HSE predicts that CsRbPuO3 in C2/c has a calculated least direct gap of 2.95 eV.
r2SCAN+rVV10 predicts that a random alloy of GeS0.625Se0.375 in Pnma has a volume of 22 Å³/atom.
PBEsol+D3 predicts that LiInS2 in R-3m has a calculated band gap of 1.5 eV. When LiInS2 (orthorhombic, Pna21) is measured, the band gap is 3.57 eV (direct).
r²SCAN gives the (O_{P}–O_{P}) defect complex in InP a transition level above valence band (+2/0) of 0.39 eV.
r²SCAN predicts that La2Pt5Si in Imm2 has an absorption of a small sphere in water (400 to 700 nm) of 17 μm²/μm³ and an absorption of a small sphere in water (700 to 1350 nm) of 4.7 μm²/μm³.
r2SCAN+rVV10 gives C14H14CdN2O5 in P-1 a field gradient Vzz (Cd) of 6.38 ×10²¹ V/m² and a field gradient's asymmetry (Cd) of 0.18.
r2SCAN+rVV10 gives La4Te3S in Cmmm a unscreened plasma energy of free electrons of 2.44 eV, a least unscreened plasma energy over polarisations of 1.85 eV, a lowest plasmon of 10.72 eV, a sunlight absorbed by an opaque piece of 54 %, a daylight through a 10 nm film of 72 % and a width of hyperbolic range of 0.00 eV.
r2SCAN+rVV10 with dielectric-dependent hybrid r2SCAN band edges gives the hexagonal GaN(11-20)/cubic C(100) heterojunction (remark: this method missed its lab check) a conduction offset (film less substrate) of -3.51 eV. As measured, C on GaN has a Schottky barrier for electrons of 1.24 eV (graphene contact).
r²SCAN gives Ti2VNi9 in P4/mmm a nearest neighbours (Ni–Ni) of 2.51 Å, a nearest neighbours (Ti–Ni) of 2.51 Å and a nearest neighbours (V–Ni) of 2.51 Å.
r²SCAN predicts that Sc3BSb in Pm-3m (remark: metallic, and in good metals electrons carry most of the heat) has a bulk over shear modulus of 1.21, a longitudinal sound speed of 6.42 km/s, a transverse sound speed of 4.03 km/s, a mean sound speed of 4.44 km/s, a Debye temperature of 488 K and a minimum lattice thermal conductivity of 1.1 W/(m K).
r2SCAN+rVV10 predicts that AgBi5Te2(0001) in P-3m1 has a work function of 4.1 eV.
r²SCAN gives Ni29Al5P5 in P4mm a volume of 11 Å³/atom.
r2SCAN+rVV10 gives La5Pt2N2 in Ima2 a resistivity times mean free path along worst axis of 50.2 ×10⁻¹⁶ Ω m².
r²SCAN predicts that K2PtO3 in P6_3/mcm has a formation energy of -1.2 eV/atom.
bond-order (force field) predicts that Cd5Se3Te2 in R3m (+0.75% [0001] uniaxial strain) has a lowest optical phonon at the zone centre (negative if imaginary) of 30.44 cm⁻¹.
r²SCAN gives LiSmTe2 in R-3m an electronic permittivity by r2SCAN of 7.62.
r2SCAN+rVV10 predicts that V8O in P42/mnm has a density of 6.35 g/cm³, an energy above competing phases of -33 meV/atom, a cohesive energy of 5.26 eV/atom and a states at Fermi level of 0.80 per eV per atom.
r2SCAN+rVV10 with HSE06 band edges gives monolayer WSe2 on MoSi2(110) (remark: this method failed a lab check: a barrier's change between two contacts, against spectra) an electron barrier of 0.568 eV and a hole barrier of 1.18 eV.
HSE gives YB12 in Fm-3m a volume of 8 Å³/atom. As measured, it has a volume of 8.11 Å³/atom (diffraction).
r²SCAN predicts that BaCaHfZrO6 in F-43m has a distance to the next valence band of 0.00 eV.
r²SCAN gives YCmS3 in Cmcm a distance to the next valence band of its spin of 0.31 eV.
r2SCAN+rVV10 predicts that C24H26Cd2N4O10 in P-1 has a bulk over shear modulus of 2.50, a longitudinal sound speed of 4.00 km/s, a transverse sound speed of 2.04 km/s, a mean sound speed of 2.29 km/s, a Debye temperature of 323 K and a minimum lattice thermal conductivity of 1.0 W/(m K).
r²SCAN predicts that Ti4Fe2In5 in P2/m has a shear modulus of 58.7 GPa, a Young's modulus of 145 GPa, a Poisson ratio of 0.24, a density of 7.25 g/cm³, a hydrostatic bulk modulus of 92.7 GPa and a universal anisotropy index of 0.15.
GGA-PBEsol gives MoCoGe in Pnma a volume of 13 Å³/atom.
GGA-PBEsol gives ScVTa2O8 in P2 ((001)-plane biaxial strain: +3%, cell clamped out of plane) a net magnetic moment of 0.2 μB/atom.
r2SCAN+rVV10 with HSE06 band edges predicts that Sb on Ge's site in TlLaGeSe4 in Pbca (remark: further charges may be stable) has an emission width at 300 K (hole capture at charge -1) of 0.38 eV.
r2SCAN+rVV10 gives GaSn16(BF4)7F28 in Cm a density of 4.23 g/cm³, an energy above competing phases of 13 meV/atom and a cohesive energy of 4.61 eV/atom.
r2SCAN+rVV10 gives KTlCeBr6 in P4_2nm a calculated least direct gap with spin-orbit coupling of 0.95 eV.
HSE gives C9H10AgClN6O4 in P-1 a calculated least direct gap of 3.48 eV and a calculated band gap with spin-orbit coupling of 3.45 eV.
r²SCAN gives CoAl in P213 a root-mean-square Fermi velocity of 1.75 10⁵ m/s, a plasma frequency along a of 1.91 eV, a plasma frequency along b of 1.91 eV and a plasma frequency along c of 1.91 eV.
r²SCAN gives Sc7Al in Fm-3m an elastic constant (C11) of 81.3 GPa, an elastic constant (C12) of 48.1 GPa and an elastic constant (C44) of 54.1 GPa.
r2SCAN+rVV10 predicts that a film of HoAs(100) on Na2PtO2(001) (remark: this method failed a lab check: work of separation) has a work of separation of 0.639 J/m².